[r²SCAN+DMFT at 600 K with a fixed double counting] Mn₂GaGe in I4/mmm, double counting: fixed, kelvin: 600: percentage of magnetic-ion-derived states at the poorer edge of the DMFT gap Eg, reported as 0 if Eg is zero or set by a wide band = 0.00 %
[r²SCAN+rVV10] Cs₃AcSc₂Te₆ in C2/m: Sc–Te nearest-neighbor distance = 2.99 angstrom, Ac–Te nearest-neighbor distance = 3.28 angstrom, Cs–Te nearest-neighbor distance = 3.65 angstrom
[r2SCAN] Mo₅SiB₂ T2 phase: bulk modulus B0 = 285 GPa; vs lab value: bulk modulus 277 GPa (single crystal, isotropic average of single-crystal elastic constants)
[SOGGA] YCo₃Ni₂ in P6/mmm, parallel spins: density of states within about 0.2 eV of the Fermi energy = 1.248 states/eV per atom, spin polarisation near the Fermi level = -64.65 %, largest local magnetic moment (spin contribution) = 1.439 μ_B
[r2SCAN] YVRu₂ in P4/mmm: reflectivity (450 nm) = 62 %, reflectivity (550 nm) = 62 %, reflectivity (633 nm) = 60 %, reflectivity (650 nm) = 60 %
[r²SCAN+U] Cs₃Sr₂PuO₆ in C2/m: absolute local spin moment on Pu including SOC = 2.65 μ_B, total ms (with SOC) = 2.84 μB per formula unit
[r²SCANh] Mn4Nb2O9 in P-3c1: formation energy = -2.51 eV atom⁻¹
[Stillinger-Weber (force field)] CdHgSeS in Cc: shear modulus (VRH average) = 28.03 GPa, E_Hill = 72.46 GPa, highest Γ-point phonon frequency of the simulation cell = 353.8 cm^-1, excess enthalpy over a mechanical mixture of I4̄2d CdHgSe₂ and I4̄2d CdHgS₂ = 2.752 meV atom⁻¹, Hill-averaged Poisson ratio = 0.293, polycrystalline longitudinal sound velocity = 3.787 km/s
[r²SCAN with spin–orbit coupling] La₃AcZr₄O₁₄ in R3̄m: spin-orbit split-off energy = 0.071 eV, spin-splitting energy ΔE (VB) = 0.00 meV, k-linear spin-splitting coefficient of the valence band = 0.00 eV Å, spin splitting of the conduction band = 0.00 meV, conduction-band spin-splitting coefficient α = 0.00 eV Å
[r²SCAN+rVV10] Na3Ce2ThTe6 in C2/m: Ce local moment = 1.17 μ_B, Th local moment = 0.07 μ_B
[r2SCAN] Cu₅In in P6̄2m: lightness (L*) = 90, CIE a* = 1, b* coordinate in CIELAB colour space = 18, C* = 18
[SevenNet-l3i5 (machine-learned potential)] CdIn₂PbO₆ in R3: formation energy = -1.25 eV atom⁻¹